Calculated properties

According to r2SCAN, Ca3Ni4Zn2 in C2/m has a reflectance (450 nm) of 53 %, a reflectance (550 nm) of 55 %, a reflectance (633 nm) of 57 % and a reflectance (650 nm) of 57 %. According to PBEsol+D3(BJ)-ATM, GaAlBP3 in Imm2 has a lowest optical phonon at the zone centre (negative if imaginary) of 102.2 cm⁻¹. According to r2SCAN, Sc5NiAl4 in P4/mmm has a shear modulus of 42.9 GPa, a Young's modulus of 110 GPa, a Poisson ratio of 0.29, a density of 3.52 g/cm³, a hydrostatic bulk modulus of 86.6 GPa and a universal anisotropy index of 4.3. At the HSE06, corrected for spin-orbit coupling level, BaHgSe2 in Pmc21 shows a computed band gap of 1.52 eV. When BaHgSe2 (Pmc21) is measured, the band gap is 1.56 eV (optical diffuse reflectance spectroscopy). At the r²SCAN+U level, ZnVF5 in P21/c shows a computed band gap of 1.82 eV. At the r2SCAN level, MgZr3N in Pm-3m shows a plasma energy of 3.7 eV, a root mean square Fermi speed of 0.46 ×10⁶ m/s, a states of both spins at Fermi level of 0.45 per eV per atom, an electron phonon coupling lambda of 0.38, a transport electron phonon coupling of 0.41 and a phonon energy below which half of the transport coupling lies of 18 meV. According to LC-ωPBE, CaS2 in Immm has a lowest optical phonon at the zone centre (negative if imaginary) of 148.0 cm⁻¹. At the r²SCAN and HSE06 level, Y4CuO7 in C2/m shows a strongest infrared line of 321 cm-1, a strongest infrared line's intensity of 1831 km/mol, a total infrared intensity of 9642 km/mol and a highest polar longitudinal frequency of 684 cm-1. According to HSE06, HgSn(BO3)2 in R-3 has a volume of 11.0 Å³/atom. According to r²SCAN+rVV10, Pd2AuF11 in Ibam has a hole density of states mass of 9.5 m_e, an effective density of valence states at 300 K of 7.3e+20 per cm³ and a distance to the next valence band of 0.00 eV. According to HSE06 + SOC, Au2P3 in C2/m has a undoped Seebeck coefficient (best conducting, 300 K) of -34 μV/K, a undoped Seebeck coefficient (best conducting, 600 K) of -35 μV/K, a undoped Seebeck coefficient (best conducting, 900 K) of -29 μV/K, a undoped Seebeck coefficient (second, 300 K) of 37 μV/K, a undoped Seebeck coefficient (second, 600 K) of 43 μV/K and a undoped Seebeck coefficient (second, 900 K) of 49 μV/K. According to r²SCAN+rVV10 shifted to the HSE06 gap, Sr4SiP4 in P42/nmc has a refractive index at 589 nm (across c) of 3.46 and a refractive index at 589 nm (along c) of 3.25.